Computed values

At the r²SCAN level, AsSe3Ta6 in P21/m shows a formation energy of -0.47 eV atom⁻¹.
At the PBEsol+DMFT at 600 K level, rutile CrO2 in P42/mnm (double counting: following, kelvin: 600) shows a proportion of states on the magnetic ions at the poorer edge of the DMFT band gap, defined as 0 if the gap is absent or set by a broad band of 0.0 %.
According to GGA-PBEsol, hexagonal close-packed osmium has a C13 of 248.8 GPa, a C33 of 900.7 GPa, a C44 of 273.9 GPa, a ν_H of 0.239, a longitudinal wave velocity of the polycrystalline aggregate of 6.005 km s⁻¹ and a shear sound speed (polycrystalline) of 3.518 km s⁻¹. Experiment gives it a C13 of 217.8 GPa (single crystal, 300 K), a C33 of 819.9 GPa (single crystal, 300 K), a C44 of 270 GPa (single crystal), a Poisson's ratio of 0.25 (hexagonal, 293 K), a longitudinal speed of sound of 5750 m/s (polycrystal, 293 K) and a transverse speed of sound of 3340 m/s (hcp).
At the anisotropic Eliashberg theory in r2SCAN level, B2GeNb2 in P-6m2 shows a superconducting transition temperature from anisotropic Eliashberg theory with the r2SCAN functional of 0.6 K.
At the r²SCAN level, Mn2NiZn in Fm-3m shows a ρ_calc of 7.39 g/cm^3, a cohesive energy E_c of 3.33 eV atom⁻¹ and an electronic density of states at the Fermi level N(E_F) of 0.43 per eV per atom.
At the GGA-PBEsol level, CuGaNi4Se8 in F-43m (under biaxial strain of -1.5% in the (110) plane) (remark: doubtful) shows a mean in-plane normal stress in the tension-positive convention of -2.145 GPa.
According to r²SCAN, inverse spinel lithium tetrafluoronickelate(II) in P4122 has a ρ_calc of 3.51 g/cm^3, a formation energy ΔE_cp relative to the most competing phases of 3 meV/atom and a cohesive energy E_c of 4.39 eV atom⁻¹. In experiments on Li2NiF4 (inverse spinel, Fd-3m), the density is 3.44 g/cm³.
According to r²SCAN, BaCa3TiN4 in I41/a has a mean atomic volume of 17.6 Å³ per atom.
At the GGA-PBEsol level, WNbMo2 in Fm-3m (remark: doubtful) shows an electronic density of states near the Fermi level (within about 0.2 eV) of 0.455 states/eV per atom and an average electron speed at the Fermi level of 7.239 10⁵ m/s.
At the r²SCAN level, As2AuI8Li in P2 shows a ρ_calc of 5.03 g/cm^3, a formation energy ΔE_cp relative to the most competing phases of 44 meV/atom and a cohesive energy E_c of 2.07 eV atom⁻¹.
At the r²SCAN level, CaCs2Hf11N16 in P-3m1 (non-spin-polarized) shows a ρ_calc of 8.84 g/cm^3 and a cohesive energy E_c of 6.72 eV atom⁻¹.
According to GGA-PBE, ZnGeN2 (zinc germanium nitride) in R-3m (under biaxial strain of +2.4% in the (0001) plane) has a directional harmonic mean hole mass ⟨1/m_h*⟩⁻¹ of 0.649 m₀, an energy difference ΔE with respect to the unstrained lattice of 15.78 meV/atom and a mean in-plane normal stress in the tension-positive convention of 9.930 GPa.
According to PBE+D3(BJ), a free-standing 2D crystal of PtSTe3Ti in Pm (layer count 2) has an energy of cleavage of 0.61 J/m^2.
According to DFT-LDA, KLaO2 in R-3m has a mean atomic volume of 17.5 Å³ per atom. In experiments on it, the volume is 18.49 Å³/atom (diffraction).
According to HSE, VO2F in Cc has a calculated smallest direct gap of 3.50 eV.
At the r²SCAN level, Ni2Pt3Th in Imm2 shows a formation energy of -0.68 eV atom⁻¹.
According to r2SCAN+U, Fe2Cr3O8 in C2/m has a largest local moment of 3.72 μ_B, a μ_0M_s of 0.16 T and an energy of the lowest non-ferromagnetic order relative to the ferromagnetic state of -99 meV per magnetic atom.
At the HSE level, low kalsilite (AlKO4Si) shows a calculated VBM–CBM gap of 6.30 eV.
At the LDA (VWN) level, AlMo2Ti in P4/mmm shows a calculated VBM–CBM gap of 0.00 eV.
According to r²SCAN, Ni6Y2Zn11 in R-3m has a ρ_calc of 7.75 g/cm^3, a cohesive energy E_c of 3.03 eV atom⁻¹ and an electronic density of states at the Fermi level N(E_F) of 0.57 per eV per atom.
At the GGA-PBEsol level, CaMg2Sb2 in P-3m1 (at 3 GPa) shows a (V − V_0)/V_0 of -6.035 %.
According to r²SCAN, Mn3Fe3Ta2O12 in P1 has a ρ_calc of 6.67 g/cm^3 and a cohesive energy E_c of 5.92 eV atom⁻¹.
According to r²SCAN, Mn2Na2OS2 in I4/mmm has a mean atomic volume of 17.0 Å³ per atom.
According to PBE+D3, a free-standing 2D crystal of As2STe2 has a calculated min. direct gap of 0.750 eV.
According to r²SCAN, ordered InSe0.5S0.5 in R3m has a conduction-band effective mass of 0.15 m₀.
At the HSE level, Ca5MgO18Ti6 in Pmc21 shows a calculated VBM–CBM gap of 4.02 eV.
According to GGA-PBE, Ge2Pd in Pa-3 has a formation energy of -0.12 eV atom⁻¹.
At the PBEsol+DMFT at 600 K with a fixed double counting level, NbCoPd2 in I4/mmm (double counting: fixed, kelvin: 600) shows a proportion of states on the magnetic ions at the poorer edge of the DMFT band gap, defined as 0 if the gap is absent or set by a broad band of 0.0 %.
At the r2SCAN+U level, CrO12RuSr4Tc2 in P4/m shows a ρ_calc of 6.14 g/cm^3 and a formation energy ΔE_cp relative to the most competing phases of 5 meV/atom.
According to r2SCAN+U, Li4CrF6 in Cmmm has a mean atomic volume of 9.9 Å³ per atom.
At the GGA-PBEsol level, NSb2Ti6 in P-3m1 shows a ρ_calc of 6.46 g/cm^3 and an electronic density of states at the Fermi level N(E_F) of 1.05 per eV per atom.
At the GGA-PBEsol level, SrYPt2As2 in P63/mmc shows a ξ_clean of 928 nm, a λ⟨ω²⟩ of 74 meV², an intrinsic London penetration depth of 63 nm and a logarithmically averaged phonon energy ħω_log of 10.0 meV.